Computed values

compound	symmetry	system	method	result	lab value
intermetallic LiPt₇	Fm3̄m	-	r2SCAN meta-GGA	E_above_hull 0.0 meV per atom; E_coh 5.44 eV/atom; density of states at the Fermi energy 1.09 per eV per atom; Sommerfeld constant without mass enhancement 20.64 mJ/(mol K²); crystal density 19.25 g/cm3; energy of formation including the spin-orbit interaction -0.262 eV/atom	-
intermetallic Li₃Pd₂Ga₃	R3m	-	r2SCAN meta-GGA	E_above_hull 7 meV per atom; E_coh 3.25 eV/atom; density of states at the Fermi energy 0.30 per eV per atom; Sommerfeld constant without mass enhancement 5.60 mJ/(mol K²); crystal density 6.55 g/cm3	-
2H-NbSe₂	-	-	PBEsol+DMFT at 600 K with a fixed double counting, paramagnetic	paramagnetic DMFT band gap 0.0 eV; DMFT mass enhancement 1.21; linear specific-heat coefficient γ (DMFT, per f.u.) 8.5 mJ/(mol K²); DMFT local moment μ_loc (instantaneous) 1.713 μB; long-lived local magnetic moment (DMFT) 0.30 μB	band gap 0 eV (a metal, no gap), Sommerfeld coefficient 19.08 mJ/(mol K²) (from 0.6 to 10 K, by relaxation calorimetry, on a single crystal)
intermetallic WRh	Pmma	-	r2SCAN meta-GGA	E_above_hull 55 meV per atom; E_coh 6.85 eV/atom; density of states at the Fermi energy 0.69 per eV per atom; Sommerfeld constant without mass enhancement 3.24 mJ/(mol K²); crystal density 16.29 g/cm3; energy of formation including the spin-orbit interaction -0.129 eV/atom	-
intermetallic Hf₃TiCr₈	P3m1	-	r2SCAN meta-GGA	E_above_hull 115 meV per atom; E_coh 4.19 eV/atom; density of states at the Fermi energy 0.55 per eV per atom; Sommerfeld constant without mass enhancement 15.5 mJ/(mol K²); crystal density 9.50 g/cm3; energy of formation including the spin-orbit interaction 0.108 eV/atom	-
Mo2GaC	P-6m2	-	r2SCAN meta-GGA	E_above_hull 110 meV per atom; E_coh 5.49 eV/atom; density of states at the Fermi energy 0.53 per eV per atom; Sommerfeld constant without mass enhancement 5.04 mJ/(mol K²); crystal density 8.72 g/cm3	Mo2GaC (P63/mmc): density 8.79 g/cm³ (theoretical density from lattice parameters)
Ca₁₆BiSi₇O₃₁F	Cm	-	r2SCAN, harmonic	upper edge divided by lower edge of the lowest-frequency gap in the r2SCAN phonon spectrum (set to 1 without a gap) 1.02; zero-point energy EZP from r2SCAN phonons 73.8 meV per atom; S_vib(298 K, r2SCAN) 1008 J/(mol K)	-
Zr₄Ni₂N (zirconium nickel nitride)	Fd3̄m	-	r2SCAN meta-GGA	lattice vibrational entropy at 50 K 20.3 J/(mol K); lattice vibrational entropy at 100 K 69.3 J/(mol K); lattice vibrational entropy at 200 K 154.7 J/(mol K); lattice vibrational entropy at 298 K 214.9 J/(mol K); lattice vibrational entropy at 600 K 330.4 J/(mol K); lattice vibrational entropy at 1000 K 417.9 J/(mol K)	-
Mg2AlB6	R-3m	-	PET-OMAD-S (machine-learned potential)	mean linear thermal expansivity at 300 K 7.029 10⁻⁶/K; Grüneisen parameter at 300 K 1.116; heat capacity Cp at 300 K 143.37 J/(mol K); entropy S at T = 298.15 K 101.61 J/(mol K)	-
MnFeB₃ (manganese iron boride)	Cmcm	-	r2SCAN meta-GGA	molar heat capacity at constant volume at 50 K 5.0 J/(mol K); molar heat capacity at constant volume at 100 K 25.5 J/(mol K); molar heat capacity at constant volume at 200 K 60.5 J/(mol K); molar heat capacity at constant volume at 298 K 83.5 J/(mol K); molar heat capacity at constant volume at 600 K 110.5 J/(mol K); molar heat capacity at constant volume at 1000 K 119.5 J/(mol K)	-
intermetallic Ni₂PtIn	P4/mmm	-	r2SCAN meta-GGA	E_above_hull 85 meV per atom; E_coh 4.57 eV/atom; density of states at the Fermi energy 0.59 per eV per atom; Sommerfeld constant without mass enhancement 5.52 mJ/(mol K²); crystal density 12.72 g/cm3; energy of formation including the spin-orbit interaction -0.219 eV/atom	-
TaCrP (tantalum chromium phosphide)	P6̄2m	-	PBEsol+DMFT	Sommerfeld parameter γ 12.069 mJ/(mol K²)	-
Ba₂Fe(BO₃)₂	P1̄	-	r2SCAN+U	molar heat capacity at constant volume at 50 K 43 J/(mol K); molar heat capacity at constant volume at 100 K 100 J/(mol K); molar heat capacity at constant volume at 200 K 160 J/(mol K); molar heat capacity at constant volume at 298 K 192 J/(mol K); molar heat capacity at constant volume at 600 K 241 J/(mol K); molar heat capacity at constant volume at 1000 K 260 J/(mol K)	-
Sc4MgMn	F-43m	double counting: fixed, bands: r2scan, kelvin: 600	r2SCAN+DMFT at 600 K with a fixed double counting	percentage of magnetic-ion-derived states at the poorer edge of the DMFT gap Eg, reported as 0 if Eg is zero or set by a wide band 0.00 %; electronic heat capacity coefficient by DMFT 18 mJ/(mol K²)	-
Mg3MnN4	Pmn21	-	r2SCAN meta-GGA	molar heat capacity at constant volume at 50 K 11.2 J/(mol K); molar heat capacity at constant volume at 100 K 44.8 J/(mol K); molar heat capacity at constant volume at 200 K 105.6 J/(mol K); molar heat capacity at constant volume at 298 K 142.4 J/(mol K); molar heat capacity at constant volume at 600 K 181.6 J/(mol K); molar heat capacity at constant volume at 1000 K 192.8 J/(mol K)	-
intermetallic Ir₂GaAl	P4/mmm	-	r2SCAN meta-GGA	E_above_hull 11 meV per atom; E_coh 5.90 eV/atom; density of states at the Fermi energy 0.25 per eV per atom; Sommerfeld constant without mass enhancement 2.32 mJ/(mol K²); crystal density 14.66 g/cm3; energy of formation including the spin-orbit interaction -0.700 eV/atom	-
intermetallic LaRu₂Ga₃	P6/mmm	-	r2SCAN meta-GGA	E_above_hull 81 meV per atom; E_coh 4.63 eV/atom; density of states at the Fermi energy 0.81 per eV per atom; Sommerfeld constant without mass enhancement 11.46 mJ/(mol K²); crystal density 8.52 g/cm3	-
intermetallic GdPtBi	F4̄3m	-	r2SCAN+rVV10	E_above_hull 0.0 meV per atom; E_coh 5.43 eV/atom; density of states at the Fermi energy 0.009 per eV per atom; Sommerfeld constant without mass enhancement 0.06 mJ/(mol K²); crystal density 12.33 g/cm3; energy of formation including the spin-orbit interaction -1.061 eV/atom	-
Ni₃GaB (nickel gallium boride)	P6₃/mmc	-	r2SCAN meta-GGA	E_above_hull 82 meV per atom; E_coh 4.86 eV/atom; density of states at the Fermi energy 0.49 per eV per atom; Sommerfeld constant without mass enhancement 5.80 mJ/(mol K²); crystal density 8.23 g/cm3	-
intermetallic Hf₃NbGa₂	Cmmm	-	r2SCAN meta-GGA	E_above_hull 79 meV per atom; E_coh 5.59 eV/atom; density of states at the Fermi energy 0.69 per eV per atom; Sommerfeld constant without mass enhancement 9.78 mJ/(mol K²); crystal density 11.35 g/cm3; energy of formation including the spin-orbit interaction -0.396 eV/atom	-
intermetallic PtRu	R3̄m	-	PBEsol+DMFT	Sommerfeld parameter γ 8.752 mJ/(mol K²)	-
Ba₂Pd₃Ga₄Ge (barium palladium gallium germanide)	P4̄m2	-	r2SCAN meta-GGA	E_above_hull 68 meV per atom; E_coh 3.79 eV/atom; density of states at the Fermi energy 0.52 per eV per atom; Sommerfeld constant without mass enhancement 12.2 mJ/(mol K²); crystal density 7.29 g/cm3	-
Mg₃Ag₄Ge (magnesium silver germanide)	I4/mmm	-	r2SCAN meta-GGA	E_above_hull 101 meV per atom; E_coh 2.66 eV/atom; density of states at the Fermi energy 0.22 per eV per atom; Sommerfeld constant without mass enhancement 4.24 mJ/(mol K²); crystal density 6.74 g/cm3	-
intermetallic VPt₃	P6₃/mmc	(0001) surface, 6.7 Å film	PBEsol+DMFT	Sommerfeld parameter γ 12.596 mJ/(mol K²)	-